Simulation summary

B-type Gd₂O₇Si₂ by an estimate of Ce³⁺'s light (r²SCAN+U ΔSCF and a learned potential's force constants) => Ce(III) luminescence Stokes shift (est.) 0.36 eV, estimated PL linewidth of each Ce(III) doublet component at T = 300 K 243 meV
La₃N₁₁Si₆ (P4bm) by an estimate of Ce³⁺'s light (PBEsol ΔSCF and a learned potential's force constants) => Ce(III) luminescence Stokes shift (est.) 0.36 eV, estimated PL linewidth of each Ce(III) doublet component at T = 300 K 257 meV
AlBBaF₂O₃ (P6₃/m) by an estimate of Ce³⁺'s light (r²SCAN+U ΔSCF and a learned potential's force constants) => Ce(III) luminescence Stokes shift (est.) 0.28 eV, estimated PL linewidth of each Ce(III) doublet component at T = 300 K 208 meV